Simulation summary

stibnite antimony(III) sulfide (space group Pnma, No. 62) was studied in HSE12, where its calculated lowest direct bandgap equals 2.187 eV. In experiments on it, the smallest direct gap is 1.72 eV (single crystal, optical absorption).

Within HSE06, Au₂InAsSe₄ (space group I4̄, No. 82) (with the lattice vectors of Au₂GaAsSe₄) is found to have a calculated lowest direct bandgap of 1.184 eV.

Pb₂CdSn₂S₅ (space group R3̄m, No. 166) was studied in HSE06, where its calculated lowest direct bandgap equals 0.664 eV.

Within HISS+SOC, CdZn₃Te₄ (space group Cm, No. 8) is found to have a calculated lowest direct bandgap of 1.932 eV.

Cs₄Na₂Li₂TeSe₃ (space group Fmm2, No. 42) (at 4.5 GPa) was studied in WC, where its calculated lowest direct bandgap equals 2.413 eV.

Within OFR2, CsVOBrCl₃ (space group P1, No. 1) (+2% (100) biaxial strain) is found to have a calculated lowest direct bandgap of 1.094 eV.

Rb₂PdF₃Br (space group Amm2, No. 38) was studied in HSE06, where its calculated lowest direct bandgap equals 3.160 eV.

Y₂Sc₃In₂N₇ (space group R3m, No. 160) was studied in mTASK, where its calculated lowest direct bandgap equals 2.245 eV.

Within GW (G0W0@r2SCAN), PF3 (space group Ama2) (+0.75% biaxial strain in the (100) plane) is found to have a calculated lowest direct bandgap of 10.61 eV.

Within HSE06, stannite Cu₂HgSnSe₄ (ε_biax = +2% in the (001) plane, all other strains zero) is found to have a calculated lowest direct bandgap of 0.207 eV. Experimentally, unstrained Cu2HgSnSe4 (tetragonal, I-42m) has a band gap of 0.17 eV.

SrHOCl (space group P3m1, No. 156) was studied in optB88-vdW, where its calculated lowest direct bandgap equals 4.841 eV.

Within HSE06, bismuth orthovanadate (space group I4₁/amd, No. 141) (with the lattice vectors of YVO₄) is found to have a calculated lowest direct bandgap of 3.299 eV.

Sr₂AsCl (space group R3̄m, No. 166) was studied in GW (G0W0@r2SCAN), where its calculated lowest direct bandgap equals 2.252 eV.

Cs2PbBr6 (space group Fm-3m) was studied in r2SCANh, where its calculated lowest direct bandgap equals 1.286 eV.

Rb₆OSe₂ (space group P3̄m1, No. 164) was studied in WC, where its calculated lowest direct bandgap equals 1.437 eV.

CdMg₇O₈ (space group P3m1, No. 156) was studied in PBEsol, where its calculated lowest direct bandgap equals 1.246 eV.

Within HSE06, KRhS₂ (space group R3̄m, No. 166) is found to have a calculated lowest direct bandgap of 1.014 eV.

Within HISS+SOC, MgPb₂SnS₄ (space group C2/m, No. 12) is found to have a calculated lowest direct bandgap of 1.032 eV.

barium hexafluorostannate (space group Fm3̄m, No. 225) was studied in evGW@r2SCAN, where its calculated lowest direct bandgap equals 11.88 eV.

Ba₃MoO₆ (space group C2/m, No. 12) (+6.75% [100]/[010] shear strain) was studied in SCAN+rVV10, where its calculated lowest direct bandgap equals 2.714 eV.

Within OFR2, Cs₂SrH₄ (space group I4/mmm, No. 139) (with the lattice vectors of Cs₂CaH₄) is found to have a calculated lowest direct bandgap of 2.869 eV.

Ga2Al3N5 (space group Imm2) (+2.25% shear strain between [001] and [100]) was studied in PBEsol, where its calculated lowest direct bandgap equals 2.971 eV. As measured, Ga2Al3N5 (alloy, P63mc) has a band gap of 5.0 eV (film, 10 K, band-edge photoluminescence peak).

C₁₈H₁₂N₄ (space group P1̄, No. 2) (at 1 GPa) was studied in PBEsol+D3(BJ), where its calculated lowest direct bandgap equals 1.490 eV.

Sr₂AgO₂I (space group R3̄m, No. 166) was studied in PBEsol, where its calculated lowest direct bandgap equals 2.811 eV.